| compound | space group | experiment | functional | cell volume per atom [A^3/atom] |
|---|---|---|---|---|
| tetragonal Cd2STe | I-42d | - | PBEsol | 29.0 |
| trigonal sodium strontium yttrium bromide NaSrYBr6 | P-31c | - | r²SCAN+rVV10 | 33.4 |
| tetragonal WHf4C2N3 | I4mm | - | OFR2 | 11.4 |
| hexagonal calcium vanadium boride CaVB4 | P6/mmm | - | r2SCAN | 9.6 |
| TiCoCuGa | F-43m | - | r2SCAN | 12.9 |
| trigonal Ca-Sc-Al compound CaSc3Al8 | P3m1 | - | r2SCAN | 18.7 |
| tetragonal zinc beryllium oxide ZnBe3O4 | I-42m | - | r2SCAN | 7.9 |
| monoclinic RhSeF | C2/m | - | r²SCAN+rVV10 | 16.7 |
| rhombohedral PtK2Te3O12 | R-3m | - | r2SCAN | 14.2 |
| rhombohedral TiF3 | - | volume 14.53 Å³/atom (diffraction) | LAK | 13.7 |
| TiAlC | P4/nmm | - | TM | 12.1 |
| monoclinic GaAl2InAs2Sb2 | Pm | - | PET-OMAD-S (machine-learned potential) | 27.1 |
| rock-salt YbSe | Fm-3m | volume 26.09 Å³/atom (diffraction) | MS2 | 23.9 |
| orthorhombic La-W-Fe compound LaWFe11 | Imm2 | - | r2SCAN | 13.8 |
| orthorhombic yttrium manganese carbide YMnC2 | Cmcm | - | r2SCAN | 12.1 |
| HgAt | F-43m | - | LAK | 52.2 |